marcasite FeS2 (Pnnm): calculated and measured properties

Heat capacity at 300 K. Experiment gives 62 J/(mol K) (heat capacity, marcasite), 62.39 J/(mol K) (heat capacity, marcasite, 298 K) and 62.43 J/(mol K) (heat capacity, marcasite, 298 K). Calculations give 61.47 J/(K mol FeS2) with r2SCAN, 61.8 J/(K mol FeS2) with PET-OMAD-S (machine-learned potential) and 60.9 J/(K mol FeS2) with PBEsol.

Bulk modulus. In the lab it is 146.5 GPa (marcasite, 298 K, DAC XRD compression). Calculations give 155 GPa with r2SCAN, 150.5 GPa with PET-MAD-S 1.6 (machine-learned potential), 163.2 GPa with PET-OMAD-S (machine-learned potential), 161 GPa with r2SCAN+rVV10, 173.7 GPa with PBEsol, 147.6 GPa with PBE and 191.4 GPa with MACE-MPA-0 (machine-learned potential).

Volume. In the lab it is 13.61 Å³/atom (diffraction). Calculations give 13.47 Å³/atom with r2SCAN, 13.58 Å³/atom with SevenNet-l3i5 (machine-learned potential), 13.57 Å³/atom with PBE, 13.34 Å³/atom with MACE-MPA-0 (machine-learned potential), 13.45 Å³/atom with rev-vdW-DF2, 13.48 Å³/atom with r2SCAN+SOC, 13.01 Å³/atom with PBEsol, 13.36 Å³/atom with r2SCAN+rVV10, 13.47 Å³/atom with PET-MAD-S 1.6 (machine-learned potential), 12.8 Å³/atom with LDA, 13.56 Å³/atom with HSE06, 13.56 Å³/atom with SevenNet-0 (machine-learned potential), 13.7 Å³/atom with PW91 and 13.45 Å³/atom with mBEEF.